- Lu₂Ni₃MnGe₄ (No. 115): r²SCAN (remark: doubtful) cell volume per atom 15.8 Å³/atom
- SrFeIO₆ (No. 149): r²SCAN cell volume per atom 13.9 Å³/atom
- TiNbMo₁₄ (No. 65): r²SCAN cell volume per atom 15.8 Å³/atom
- Ba₃Zn₂Sb₄ (No. 12): r²SCAN cell volume per atom 33.8 Å³/atom
- LiNdTi2O6 (Pmc21): r²SCAN cell volume per atom 11.2 Å³/atom
- La2AuGa3 (Pmm2): r²SCAN cell volume per atom 24.2 Å³/atom
- ordered Hg₀.₆Zn₀.₄Te (No. 119), -2.4% uniaxial strain along [001]: r²SCAN cell volume per atom 32.4 Å³/atom
- Ba₄Ir₃O₁₀ (No. 64): r²SCAN cell volume per atom 14.9 Å³/atom [measured: volume = 14.98 Å³/atom (diffraction)]
- BaSrBiI (R3m): HISS cell volume per atom 44.2 Å³/atom
- Rb2NaGeAs2 (Ibam): r²SCAN+rVV10 cell volume per atom 29.4 Å³/atom
- La2InGe (Amm2): r²SCAN cell volume per atom 30.0 Å³/atom
- CdLaYAl (No. 216): r²SCAN-L cell volume per atom 26.9 Å³/atom
- Mg₂Nb₂O₇ (No. 12): GGA-PBEsol cell volume per atom 13.4 Å³/atom
- GaAl₅P₆ (No. 115): r²SCAN cell volume per atom 20.4 Å³/atom
- In₂AlP₃ (No. 164): r²SCAN cell volume per atom 19.2 Å³/atom
- Bi₄MgTe₇ (No. 164): HSE cell volume per atom 34.6 Å³/atom